PBEsol predicts that Ga₃PAs₂ (I4̄m2) (remark: doubtful) has an ε_s of 15.2.
r2SCAN predicts that ZnCa₂PN (P2₁/m) has an ε_s of 16.1.
PBEsol predicts that CdCaSr₄O₆ (C2/m) has an ε_s of 19.4.
PBEsol predicts that ordered MgS₀.₄Se₀.₆ (Imm2) has an ε_s of 7.1.
r²SCAN+U and HSE06 predicts that Sr3V2O3S4 (P63) has an ε_s of 13.4.
r²SCAN+rVV10 predicts that antimony trisulfide (R3̄m) has an ε_s of 147.6. Experimentally, Sb2S3 (Pnma) has a static permittivity of 180 (along c).
r2SCAN gives AgCa₂LiCl₆ (R3) an ε_s of 8.3.
r2SCAN gives ordered Mg₀.₇₅Zn₀.₂₅O (Pm3̄m) an ε_s of 12.3.
r2SCAN gives NbBaSbO₆ (P3̄1c) an ε_s of 14.4.
r²SCAN and r²SCAN+rVV10 predicts that SnGeOF₂ (C2/m) has an ε_s of 12.2.
PBEsol predicts that SrRbCO₃F (P6̄m2) (+2% biaxial strain in the (10-10) plane) has an ε_s of 8.2.
r2SCAN gives tetragonal scheelite BiVO4 (I41/a) (-1% biaxial strain in the (001) plane) an ε_s of 62.5. When unstrained BiVO4 (C2/c) is measured, the static permittivity is 68 (polycrystal, microwave measurement at 5 GHz).
r2SCAN gives NaBi2TaO6 (R3) (+3% biaxial strain in the (10-10) plane, other dimensions held) an ε_s of 27.5.
r²SCAN+D3(BJ) gives GaNaCs₂H₆ (Fm3̄m) an ε_s of 10.0.
r²SCAN and r²SCAN+rVV10 gives AuCsO (I4/mmm) an ε_s of 6.9.
r²SCAN and r²SCAN+rVV10 predicts that zirconium molybdate (P3̄m1) has an ε_s of 12.2.